[HSEsol] Sr16CdZn7P16 [P1]: V/N = 24.8 Å3/atom
[r2SCAN+rVV10] Hf2(CN2)N2 [P-3m1]: V/N = 12.2 Å3/atom
[r2SCAN+rVV10] Ba2Sr2BiSbTe [#26]: V/N = 43.1 Å3/atom
[DFT (r2SCAN)] Ag-Al compound Ag3Al [#59]: V/N = 16.6 Å3/atom
[DFT (PBEsol)] magnesium vanadium oxide (Mg2VO4) [#12]: V/N = 11.3 Å3/atom
[DFT (LDA)] In2GaAlSb3As [#1], +1% biaxial strain in the (001) plane: V/N = 29.4 Å3/atom
[DFT (r2SCAN)] Li8Ti5Mn3Co8Ge8 [#217]: V/N = 12.1 Å3/atom
[DFT (r2SCAN)] HfVNi2Cu2Al2 [#115]: V/N = 13.2 Å3/atom
[DFT (PBEsol)] hafnium germanate [#88], +1.2% uniaxial strain along [100]: V/N = 10.3 Å3/atom [observed: unstrained HfGeO4 (I41/a): volume = 10.34 Å³/atom (diffraction)]
[DFT (r2SCAN)] lithium calcium vanadium oxide (LiCaVO4) [#63]: V/N = 12.7 Å3/atom
[DFT (r2SCAN)] tungsten molybdenum chromium carbide (WMoCr2C2) [#6]: V/N = 11.1 Å3/atom
[revPBE+D3] lawrencite (ferrous chloride) (remark: D3 may have made this false): V/N = 20.2 Å3/atom [observed: volume = 21.91 Å³/atom (diffraction)]
[rVV10] C18H10Cl2O2S2 [#14]: V/N = 10.9 Å3/atom [observed: volume = 11.04 Å³/atom (130 K, diffraction)]
[r2SCAN+D4] Li6AlTa24Se49 [C2/m]: V/N = 22.0 Å3/atom
[r2SCAN+U+rVV10] CoWO4(CO2) [Pc]: V/N = 11.8 Å3/atom
[HSE06+D3(BJ)] HgGaSSe [R3m]: V/N = 23.0 Å3/atom
[DFT (r2SCAN)] rhodium silicide [#14]: V/N = 13.2 Å3/atom [observed: volume = 13.04 Å³/atom (diffraction)]
[hybrid DFT (HSE06)] aluminum antimonate [#65]: V/N = 10.2 Å3/atom
[PET-OMat-S (machine-learned potential)] rock-salt LiCl [Fm-3m]: V/N = 17.0 Å3/atom [observed: volume = 17.00 Å³/atom (diffraction)]
[DFT (r2SCAN)] calcium iridium platinum silicide (CaIrPtSi2) [#129]: V/N = 17.0 Å3/atom
[DFT (r2SCAN)] calcium osmium oxide (Ca2Os2O7) [#5]: V/N = 12.3 Å3/atom [observed: Ca2Os2O7 (Imma): volume = 12.22 Å³/atom (diffraction)]
[HSEsol] Mg-Pd-Al compound Mg2Pd2Al [#71]: V/N = 17.1 Å3/atom
[DFT (r2SCAN)] lanthanum platinum borocarbide [#139]: V/N = 13.5 Å3/atom
[DFT (r2SCAN)] Sr6RhAu2 [P21/c]: V/N = 37.0 Å3/atom